{"compound": "BaAl2O4", "space_group": "Ama2", "method": "r²SCAN", "maximum thickness-shear electromechanical coupling coefficient k² [%]": 4.8, "maximum effective transverse piezoelectric coefficient e_31,f [C/m2]": 0.91, "maximum energy harvesting figure of merit [GPa]": 10.2}
{"compound": "Y3PdTe2", "space_group": "C2/m", "method": "r²SCAN+rVV10", "5p-projected electron count per Te site in the occupied bands": 4.6, "mean energy of the filled tellurium 5p states measured from the Fermi level [eV]": -3.94}
{"compound": "Ba3SnS4", "space_group": "Pmm2", "method": "r²SCAN and r²SCAN+rVV10", "remark": "signs depend on the cell's orientation", "electronic EO coefficient r51^el [pm/V]": 15.9, "electronic EO coefficient r13^el [pm/V]": 13.2, "electronic EO coefficient r33^el [pm/V]": 2.79, "electronic EO coefficient r23^el [pm/V]": 0.01, "electronic EO coefficient r42^el [pm/V]": 0.01}
{"compound": "CsY(SeO4)2", "space_group": "P-3m1", "system": "F on O's site, site 2d at 1/3 2/3 0.09, in equilibrium with the phases into which the crystal would decompose", "method": "r²SCAN with HSE06 band edges", "remark": "The perfect crystal gains by a distortion that a defect or a carrier set off in another calculation, so it is probably unstable at 0 K, and these numbers are for the undistorted form", "formation energy (charge +1, Fermi level at VBM) [eV]": -1.16, "formation energy (charge 0, Fermi level at VBM) [eV]": 1.11, "formation energy (charge -1, Fermi level at VBM) [eV]": 4.59}
{"compound": "Ca2(BO3)Cl", "space_group": "P21/c", "method": "r²SCAN", "root-mean-square displacement of oxygen atoms along a at 298 K [Å]": 0.101, "RMS atomic displacement (O, b axis, 298 K) [Å]": 0.085, "rms displacement of O along c at 298 K [Å]": 0.093, "root-mean-square displacement of chlorine atoms along a at 298 K [Å]": 0.117, "RMS atomic displacement (Cl, b axis, 298 K) [Å]": 0.101, "rms displacement of Cl along c at 298 K [Å]": 0.112}
{"compound": "Sr2AgAu4Si3", "space_group": "P-4m2", "method": "r²SCAN", "4d-projected local density of states at the Fermi level per eV per strontium atom": 0.33, "4d-projected local density of states at the Fermi level per eV per silver atom": 0.044, "5d-projected local density of states at the Fermi level per eV per gold atom": 0.11, "3p-projected local density of states at the Fermi level per eV per silicon atom": 0.48}
{"compound": "α-Ga2O3", "space_group": "R-3c", "system": "cadmium at the gallium position (CdGa), 1 of 28 replaced", "method": "r²SCAN", "total magnetic moment per cell [μB]": 1, "maximum spin magnetic moment on a single atom [μB]": 0.114}
{"compound": "HoCoGa5", "space_group": "P4/mmm", "method": "r²SCAN", "(ρλ)_max (worst transport axis) [×10⁻¹⁶ Ω m²]": 28.1}
{"compound": "Mg2PdAgAu4", "space_group": "P4/mmm", "method": "r²SCAN", "σ_abs/V for a small spherical nanoparticle in water at λ = 400–700 nm [μm²/μm³]": 24, "σ_abs/V for a small spherical nanoparticle in water at λ = 700–1350 nm [μm²/μm³]": 2.6}
{"compound": "MnSb2O4", "space_group": "P42/mbc", "method": "HSE06", "calculated E_gap [eV]": 2.73, "measured": "band gap = 2.65 eV (optical band gap)"}
{"compound": "Cs2Al2P2S", "space_group": "C2/m", "method": "LAK", "remark": "doubtful: it includes the strain energy of another functional's geometry", "formation energy per atom [eV/atom]": -0.97}
{"compound": "BPH4", "space_group": "Pmmn", "method": "r²SCAN+rVV10", "shear modulus G [GPa]": 12, "Young's modulus E [GPa]": 30}
{"compound": "monazite-type BiPO4", "space_group": "P21/c", "method": "r²SCAN", "isochoric specific heat capacity (298 K) [J/g·K]": 0.338}
{"compound": "ScZr4Ti", "space_group": "P-1", "method": "r²SCAN", "nearest-neighbour spacing d(Zr–Zr) [Å]": 2.93, "minimum zirconium–titanium bond distance d_min [Å]": 2.98, "minimum scandium–zirconium bond distance d_min [Å]": 3.04}
{"compound": "ScAlN2 (010) [Pmc21] [wurtzite (10-10)] with an InGaAs2 (100) [P-4m2] [zincblende (110)] overlayer", "method": "r²SCAN+rVV10 with HSE06 band edges", "valence band discontinuity ΔE_v (positive if higher in InGaAs2) [eV]": 1.77, "conduction band discontinuity ΔE_c (positive if higher in InGaAs2) [eV]": -1.88}
{"compound": "Th4AuAs3", "space_group": "R-3m", "method": "r²SCAN+rVV10", "V/N [Å3/atom]": 27.2}
{"compound": "Zr3Cu4Sn2", "space_group": "P-62m", "method": "r²SCAN", "Im ε_inter at ħω = 0.5 eV": 35, "Im ε_inter at ħω = 0.75 eV": 30, "Im ε_inter at ħω = 1 eV": 25, "Im ε_inter at ħω = 1.25 eV": 24, "Im ε_inter at ħω = 1.5 eV": 30, "Im ε_inter at ħω = 2 eV": 22}
{"compound": "Sc4NiPt2Zn", "space_group": "R-3m", "method": "r²SCAN", "3d-projected local density of states at the Fermi level per eV per scandium atom": 0.63, "3d-projected local density of states at the Fermi level per eV per nickel atom": 0.83, "5d-projected local density of states at the Fermi level per eV per platinum atom": 0.24, "3d-projected local density of states at the Fermi level per eV per zinc atom": 0.010}
{"compound": "Ce2O3", "space_group": "Ia-3", "method": "HSE06", "calculated E_gap [eV]": 2.38, "measured": "Ce2O3 (P-3m1): band gap = 2.4 eV (optical measurement)"}
{"compound": "La2Cu2Se5", "space_group": "P42/m", "method": "MACE-MPA-0 (machine-learned potential)", "VRH shear modulus G [GPa]": 11.92, "E_VRH [GPa]": 33.40, "elastic constant C11 [GPa]": 77.37, "elastic constant C12 [GPa]": 42.98, "elastic constant C13 [GPa]": 49.16, "elastic constant C33 [GPa]": 66.19}
{"compound": "Pt3Au2(0001) surface", "space_group": "R-3m", "system": "11.6-Å-thick slab", "method": "EAM (force field)", "surface energy γ [J m⁻²]": 1.64}
{"compound": "MoP2S(103) surface", "space_group": "P-1", "method": "r²SCAN", "work function Φ [eV]": 5.07}
{"compound": "TaV2C", "space_group": "P4/nmm", "method": "PBEsol with the coupling to phonons", "Sommerfeld coefficient [mJ/(mol K²)]": 9.98}
{"compound": "PdFeCl4", "space_group": "I-4", "system": "Cr substituting for Fe, 1 in 4", "method": "WC", "remark": "doubtful: it includes the strain energy of another functional's geometry", "substitutional energy [eV]": 0.24}